Formula; Symmetry; Case; Method; Remark; Result; lab value
Ba2NiAs3; Fmmm; -; r2SCAN+rVV10; -; maximum ρλ over the transport axes 108 ×10⁻¹⁶ Ω m²; -
Ga3Al2N5; Imm2; -; GW (G₀W₀@r2SCAN); -; computed energy band gap 4.0 eV; Al0.4Ga0.6N (alloy, wurtzite, P63mc): band gap 4.22 eV (film, 295 K, optical transmission)
BaAg2SnSe2S2; C2, #5; mobile electrons; HSE06 + SOC; -; "(S²σ/τ)_max at T = 600 K subject to abs(S) ≥ 100 μV/K 6.1 ×10¹⁰ W/(m K² s); (S²σ/τ)_max at T = 900 K subject to abs(S) ≥ 100 μV/K 11 ×10¹⁰ W/(m K² s)"; -
TaCoP; Pnma, #62; -; r2SCAN + SOC; -; magnetic polarization J (spin only) 0.23 T; -
Nd2BiN; P4/nmm; electrons; r2SCAN + SOC; The undoped crystal's own electrons and holes change the coefficient by 10 μV/K or more up to 10²⁰ per cm³ at 300 K, up to 10²⁰ at 600 K and up to 10²¹ at 900 K, and the second set's often at heavier doping and lower temperature too. Those values, of which some even have their sign reversed, hang on the overlap, and on giving electrons and holes the same relaxation time. r2SCAN can close a real gap. In the DFT code and without spin-orbit coupling, HSE06 gives these bands no gap; "(PF/τ)_max (300 K) 6.4 ×10¹⁰ W/(m K² s); (PF/τ)_max (600 K) 16 ×10¹⁰ W/(m K² s); (PF/τ)_max (900 K) 29 ×10¹⁰ W/(m K² s)"; -
Zr6MoRh5; Cmmm; -; r²SCAN; -; "Drude plasma frequency 4.16 eV; Fermi velocity vF (rms) 4.23 ×10⁵ m/s; product of electrical resistivity ρ and carrier mean free path λ 12.8 ×10⁻¹⁶ Ω m²; smallest intraband plasma frequency 4.03 eV; ωp,max 4.42 eV; resistivity–mean free path product along the best axis 11.1 ×10⁻¹⁶ Ω m²"; -
HfTi3B4C2; R3m; -; r²SCAN; -; "ρ_calc 6.71 g/cm3; E_compound − E_competing phases 51 meV per atom; E_coh 7.07 eV atom⁻¹; DOS at the Fermi level 0.10 per eV per atom"; -
Ba2CuMoO6; C2, #5; -; r2SCAN+U; -; mean Cu spin moment together with the spin it induces in its surroundings 1 Bohr magnetons; -
FeBiO4; I41/a, #88; 6 GPa; PBEsol+DMFT; -; "maximum dynamically screened moment of a d shell in the paramagnetic state 3.227 Bohr magnetons; largest instantaneous d-electron local moment 3.475 Bohr magnetons"; -
PtAu2Sn2Bi2; C2/m, #12; -; r²SCAN; -; "interband ε2 at 3 eV 9.9; interband ε2 at 5 eV 4.4"; -
Fe3Co4PdB8; P1, #1; -; r²SCAN; doubtful: it includes the strain energy of another functional's geometry; ΔHf -0.2 eV atom⁻¹; -
Sr3Al2VO9; P-3m1, #164; -; r²SCAN; -; "11 component of the elastic stiffness tensor in Voigt notation 338 GPa; 12 component of the elastic stiffness tensor in Voigt notation 110 GPa; 13 component of the elastic stiffness tensor in Voigt notation 94.6 GPa; 33 component of the elastic stiffness tensor in Voigt notation 359 GPa; 44 component of the elastic stiffness tensor in Voigt notation 104 GPa; 14 component of the elastic stiffness tensor in Voigt notation 21.9 GPa"; -
Al2GeTe; I-42d, #122; -; HSE06 + SOC; -; ratio of electrical conductivity to relaxation time at 900 K without doping 0.00098 ×10¹⁸ per Ω m s; -
Sr2PtHfO6; C2/m, #12; -; r²SCAN; -; averaged LO-phonon energy ELO 60 meV; -
La2Pt6SnSi; Pmmn, #59; -; r²SCAN; -; "Drude plasma frequency 3.65 eV; Fermi velocity vF (rms) 4.55 ×10⁵ m/s; product of electrical resistivity ρ and carrier mean free path λ 18.5 ×10⁻¹⁶ Ω m²; smallest intraband plasma frequency 3.20 eV; ωp,max 4.09 eV; resistivity–mean free path product along the best axis 15.4 ×10⁻¹⁶ Ω m²"; -
beta-HgS; F-43m, #216; under biaxial strain of +1.5% in the (001) plane, other dimensions fixed; HSE; -; computed energy band gap 0.3 eV; HgS (F-43m): optical gap 0.54 eV (film, absorption edge from transmission and reflection)
Ba3ZrIr2O9; P63/mmc, #194; -; r²SCAN; -; "average Bader volume per Ba atom 21.8 Å3; average Bader volume per Zr atom 9.9 Å3; average Bader volume per Ir atom 11.6 Å3; average Bader volume per O atom 12.3 Å3"; -
RbGaSe2; C2/c, #15; -; r2SCAN+rVV10; -; "ρ_calc 4.21 g/cm3; E_compound − E_competing phases 43 meV per atom; E_coh 3.42 eV atom⁻¹"; -
C5H13KN2O9P2; P-1; -; r2SCAN+rVV10; -; "Vzz(K) -2.54 ×10²¹ V/m²; EFG asymmetry parameter η at the K site 0.31; K NQCC (absolute value) 3.70 MHz; highest-frequency K NQR line 1.88 MHz"; -
Hf6ON2; P-31m, #162; (0001)-oriented surface; r²SCAN; -; specific surface energy 2.1 J/m²; -
HgAsP; R3m; (11-20) surface, 5.1 Å film; HISS; -; surface IP 4.8 eV; -
Co6Pt2Si; Cmcm; (010) surface; r²SCAN; -; specific surface energy 1.9 J/m²; -
Na3Sc3PuS8; R-3m, #166; -; r²SCAN; -; "fully spin-polarised energy range at the top of the valence band 0.55 eV; energy separation between the spin-up and spin-down conduction band minima 1.06 eV"; -
Ca2Al7; R-3m, #166; -; r²SCAN; -; "orbital-resolved DOS at EF for Ca 3d (eV⁻¹ per Ca atom) 0.36; orbital-resolved DOS at EF for Al 3p (eV⁻¹ per Al atom) 0.29"; -